Within r2SCAN+rVV10, PbSn3Te4 (space group Pm-3m, cubic) is found to have a dNN(Pb–Te) of 3.19 angstrom and a dNN(Sn–Te) of 3.19 angstrom. Mg3N2 (space group Ia-3) was studied in DFT-HSE06, where its calculated bandgap energy equals 2.75 eV. Experiment gives it a band gap of 2.8 eV. Within DFT-r2SCAN, Hf3IrPd2Al3 (space group P-62m, hexagonal) is found to have a dNN(Ir–Al) of 2.55 angstrom, a dNN(Pd–Al) of 2.65 angstrom and a dNN(Hf–Ir) of 2.80 angstrom. Within DFT-r2SCAN, Y12InGa6 (space group Im-3, cubic) is found to have a reflectance at 450 nm of 56 %, a reflectance at 550 nm of 56 %, a reflectance at 633 nm of 57 % and a reflectance at 650 nm of 56 %. SrPt4Ge2 (space group P42/mnm, tetragonal) was studied in DFT-r2SCAN, where its rigidity modulus equals 53.5 GPa, its Young's modulus E equals 144 GPa, its Poisson's ratio (μ) equals 0.35, its mass density equals 13.5 g/cm³, its B equals 159 GPa and its universal anisotropy equals 0.22. RhGaGe (space group F-43m, cubic) was studied in DFT-r2SCAN, where its L* value equals 73, its a* value equals 5, its color parameter b* equals -5 and its CIELAB chroma C* equals 7. Within HISS+SOC, the (100) surface plane of BaSrSi (space group Pnma, orthorhombic) (8.4 Å film) is found to have a calculated min. direct gap of 0.472 eV. Within DFT-r2SCAN, barium zirconium borate (BaZr(BO3)2) (space group R-3, rhombohedral) is found to have a VBM shift per unit temperature at 300 K excluding lattice expansion of 1.27 meV/K, a ZPR_v at fixed lattice constants of 391 meV and a fixed-lattice ΔE_VBM(300 K) of 703 meV.